Computed values

Formula	Space group	Theory	Result	experiment
rock salt lanthanum monotelluride	Fm-3m	PBEsol	mean atomic volume 33 A^3/atom	volume = 33.32 Å³/atom (diffraction)
ScVO4	P-43m	r2SCAN	high-frequency relative permittivity 4.46; min. optical phonon freq. 194 cm⁻¹; highest phonon frequency at Γ with the non-analytical term correction 997 cm⁻¹; width of the negative-permittivity region between 770 and 1250 cm⁻¹ 227 cm⁻¹	-
Ba2SnTe3	Imm2	r2SCAN+rVV10	calculated density 5.35 g cm⁻³; energy above the lowest-energy combination of other phases 50 meV per atom; cohesive energy 4.02 eV/atom	-
Mg4TlSb2As	P4/mmm	HSE06	calculated band gap E_g 0.7 eV	-